Calculated properties

Crystal  Space group  Case  measured  Theory  Remark  Result
orthorhombic La2 N4 Na1 Pa1  No. 42  -  -  r²SCAN shifted to the HSE06 gap  -  calculated offset of the absorption onset above the band gap 1.09 eV; direct absorption onset at α = 10 μm⁻¹ 3.00 eV; α_direct at λ = 589 nm 0.80 per μm; maximum theoretical PV efficiency for a 0.5-micrometer-thick absorber (direct absorption only) 12.8 %
tetragonal Al2 Fe1 Mn1  No. 123  -  -  r2SCAN  -  occupation n_3d per Mn atom 5.8; centroid of the occupied Mn 3d PDOS (EF = 0) -2.51 eV; occupation n_3d per Fe atom 6.8; centroid of the occupied Fe 3d PDOS (EF = 0) -2.48 eV; occupation n_3p per Al atom 2.5; centroid of the occupied Al 3p PDOS (EF = 0) -3.86 eV
rhombohedral Al2 F9 In3  No. 167  -  -  r2SCAN  -  valence-band hole effective mass within the ab plane 3.1 mₑ; hole effective mass along the c axis 7.9 mₑ
SrAlSn3  I4mm  -  -  PET-OMAD-S (machine-learned potential)  doubtful: this method may have relaxed the cell to another structure than the given one  lowest Γ-point phonon frequency excluding acoustic modes (imaginary reported as negative) 49.31 cm-1
orthorhombic Be1 Cd2 O3  No. 36  O-site vacancy, Wyckoff site 4a, (x, y, z) = (0, 0.41, 0.16), atomic chemical potentials minimizing the defect formation energy  -  r²SCAN with HSE06 band edges  further charges may be stable  formation energy in the +2 charge state with the Fermi level at the valence band maximum -2.68 eV; formation energy in the +1 charge state with the Fermi level at the valence band maximum -0.89 eV; formation energy in the 0 charge state with the Fermi level at the valence band maximum 1.04 eV
Y2Fe5B4  Fmmm  -  -  r2SCAN  -  mean Bader effective charge QB of Y 1.69 e; mean Bader effective charge QB of Fe 0.01 e; mean Bader effective charge QB of B -0.85 e
Ca5CuAg4  P4/mmm  -  -  r2SCAN  -  ε2^inter(0.5 eV) 3.0; ε2^inter(0.75 eV) 2.2; ε2^inter(1 eV) 3.1; ε2^inter(1.25 eV) 4.5; ε2^inter(1.5 eV) 6.9; ε2^inter(2 eV) 7.8
Tl(H2S)(SH)  P-1  -  -  r²SCAN+rVV10  -  electron effective mass along a direction 18° from [101] 0.56 mₑ; electron effective mass along a direction 15° from [11−1] 0.67 mₑ; electron effective mass along a direction 21° from [1−10] 1.2 mₑ
monoclinic Au1 Cu1 Mg3 Y2  No. 5  C2 site ordering  -  MGGAC  -  density of electronic states g(E) within roughly 0.4 eV on either side of the Fermi level 0.558 states/eV per atom
orthorhombic In4 S7 Sr1  No. 59  -  -  r²SCAN+rVV10  -  energy separation between the two highest valence bands 0.00 eV
cubic iron disilicide (FeSi2)  No. 225  (111) in-plane biaxial strain of +1.5%  -  PBEsol  -  density of electronic states g(E) within roughly 0.2 eV on either side of the Fermi level 0.862 states/eV per atom; mean carrier speed at the Fermi energy 4.032 10⁵ m/s; strain energy per atom 3.488 meV atom⁻¹; half-trace of the in-plane stress tensor (compression negative) 3.056 GPa
monoclinic calcium pyrotantalate (Ca2Ta2O7)  No. 12  (021) surface, O termination above O, from the bulk band edges  -  r2SCAN  -  surface IP 7.98 eV
tetragonal Mo2 Si1 V1  No. 131  -  -  r2SCAN  -  ρ × λ (worst axis) 13.5 ×10⁻¹⁶ Ω m²
trigonal Cr1 Nb1 P1  No. 157  Cl-for-P substitution (next to 6 Cr and 3 Nb), 1 out of 9  -  r2SCAN  -  substitutional energy 3.98 eV
monoclinic Co1 Ni2 Pt3  No. 12  -  -  PBEsol+DMFT  -  largest local d moment surviving at long times in the paramagnet 1.290 μ_B; largest equal-time local magnetic moment of any d shell 1.803 μ_B; quasiparticle mass enhancement 2.211
trigonal Br6 K1 Li1 Ru1  No. 149  -  -  r²SCAN+rVV10  -  closest Ru–Br contact distance 2.49 Å; closest Li–Br contact distance 2.66 Å; closest K–Br contact distance 3.21 Å
tetragonal ordered Ta2.5Nb0.5Sn  No. 115  -  -  r2SCAN  -  5d-projected local density of states at the Fermi level per eV per tantalum atom 1.33; 4d-projected local density of states at the Fermi level per eV per niobium atom 1.34; 5s-projected local density of states at the Fermi level per eV per tin atom 0.024; 5p-projected local density of states at the Fermi level per eV per tin atom 0.22
Hf7Sb2As2  Imm2  -  -  r2SCAN  -  density of states at the Fermi level 0.64 per eV per atom
tetragonal Pt1 Ru1 Sc2  No. 123  -  -  r2SCAN  -  ε2^inter(3 eV) 11; ε2^inter(5 eV) 13
ZnInGaTeSe3  P1  at 600 K  -  r²SCAN+rVV10  -  median mean free path (MFP) of heat-conducting phonons 43 nm; median speed of heat-carrying phonons 1.9 km/s; median lifetime of the phonons responsible for heat conduction 20 ps
gamma-copper(I) bromide  -  -  volume = 23.03 Å³/atom (diffraction)  r2SCAN  -  cell volume per atom 22.6 Å³ per atom
SrNiPuS3  Cmcm  -  -  r2SCAN  -  Ni spin moment magnitude (with SOC) 0.64 μ_B; Pu spin moment magnitude (with SOC) 4.26 μ_B; net μ_spin (SOC) 3.85 μB per formula unit
hexagonal strontium digermanide (SrGe2)  No. 186  -  -  r2SCAN  -  zz component of the Sr electric-field-gradient tensor in its principal axis system -0.72 ×10²¹ V/m²; asymmetry parameter of the electric field gradient at Sr 0.00; unsigned quadrupole coupling constant (QCC) of Sr 5.30 MHz; position of the highest-frequency peak in the strontium NQR spectrum 0.884 MHz
orthorhombic Cu1 S2 Y1  No. 62  -  -  r²SCAN with spin–orbit coupling  -  Seebeck coefficient along a at zero doping and T = 900 K -344 uV/K; thermopower S (undoped, b direction, 900 K) -734 uV/K; undoped c-axis Seebeck coefficient at 900 K 798 uV/K
rhombohedral Au1 Cl1 Cs1 Rb1  No. 160  -  -  r²SCAN+rVV10  -  occupation n_3p per Cl atom 5.8; centre of gravity of the occupied Cl 3p states with respect to the top of the valence band -1.95 eV
trigonal ordered HfS1.5Se0.5  No. 156  Ta-for-Hf substitution (site 4 of 4), 1 out of 12  -  B3LYP  doubtful  net spin magnetisation per cell 0.500 μ_B; maximum local spin moment 0.194 μ_B
tetragonal Al3 Cu1 Rh2  No. 123  -  -  r2SCAN  -  unscreened Drude plasma frequency ħω_p 4.90 eV; smallest principal value of unscreened ħω_p 4.74 eV; lowest plasmon energy ħω_pl 19.64 eV; plasmonic quality factor −ε1/ε2 at 633 nm 0.62; αs (opaque sample) 39 %; light transmittance τv of a 10 nm layer 31 %
orthorhombic Cs1 F6 Mo1 Sr1  No. 74  -  -  r²SCAN+U  -  paramagnetic Curie temperature θp 12 K
cubic Au3 Ru1  No. 221  -  -  HSE06  -  calculated band gap 0.00 eV
Fm-3m KF(100)/Cc Ga2Se3(010) interface  -  -  -  r²SCAN+rVV10 with HSE06 band edges  -  VBM of KF relative to Ga2Se3 -3.56 eV; CBM of KF relative to Ga2Se3 2.79 eV
monoclinic strontium selenite (SrSeO3)  No. 14  -  -  r2SCAN  -  closest Se–O contact distance 1.69 Å; closest Sr–O contact distance 2.49 Å
tetragonal Ge2 Ir2 Y1  No. 129  -  -  r2SCAN  -  ρ × λ (worst axis) 46.9 ×10⁻¹⁶ Ω m²